Au3IBr (Cmcm); DFT-r2SCAN; E_f -0.06 eV/atom
Ge7Si (R3), B substituting for Si, 1 in 4; DFT-PBE; D(E) averaged from about 0.4 eV below to about 0.4 eV above E_F 0.154 states/eV per atom
NiZrTa2O8 (P2); DFT-PBE; volume per atom 11.8 Å³ per atom
Bi4Ge5Te11 (Cm); r2SCAN+D4; calculated direct band gap 0.77 eV
In2Hf4N3 (P-3m1); DFT-r2SCAN; calculated VBM–CBM gap 0.00 eV
La3LuO (Pm-3m); PBEsol, at 300 K with vibrations; atomic volume at 300 K with phonon contributions (PBEsol) 26.35 Å³ per atom
Ba2Eu2Sb2O (I4/mmm); DFT-PBE; volume per atom 32.1 Å³ per atom
Li4ZnSi2 (R-3m), wavelength: 633, thickness: 10; r2SCAN+rVV10; minimum ħω_p over polarizations 0.51 eV; ratio of the two largest principal plasma energies (smaller/larger) 1; width of the transparency window above the lowest plasmon 0.00 eV; reflectivity R(λ = 633 nm) 32 %; plasmonic figure of merit −ε′/ε″ at 633 nm 0.00; L* 68
RbCuCl3 (P21/c); r2SCAN+rVV10; calculated density 3.39 g/cm3; decomposition energy ΔE_d (compound minus competing phases) 22 meV atom⁻¹; cohesive energy E_c 3.21 eV/atom
Heusler ScPd2Sn (Fm-3m); DFT-r2SCAN; volume per atom 17.6 Å³ per atom; vs measured: volume 17.19 Å³/atom (diffraction)
Ce2EuO4 (Fd-3m); DFT-r2SCAN; E_f -3.42 eV/atom
BaCaPCl (R3m); r2SCAN+rVV10; calculated density 3.40 g/cm3; decomposition energy ΔE_d (compound minus competing phases) 44 meV atom⁻¹; cohesive energy E_c 4.27 eV/atom
Al2CGe (P6_3/mmc); MACE-MPA-0 (machine-learned potential); volume per atom 13.9 Å³ per atom
CsPd2Sb2 (I4/mmm); r2SCAN+rVV10; volume per atom 29.3 Å³ per atom
Ga2AlNAs2 (I-4m2); DFT-PBEsol; volume per atom 18.4 Å³ per atom
rhombohedral AlF3, ε_biax = -3% in the (0001) plane; BLYP; calculated VBM–CBM gap 7.53 eV; vs measured: unstrained AlF3 (R-3c): band gap 11.0 eV (approximate value)